First-principles data

* crednerite CuMnO$_2$: vdW-DF3-opt2 spin moment of Mn 3.07 μB; vs measured: ordered moment 3.03 μB (for Mn, 4 K, neutron powder diffraction)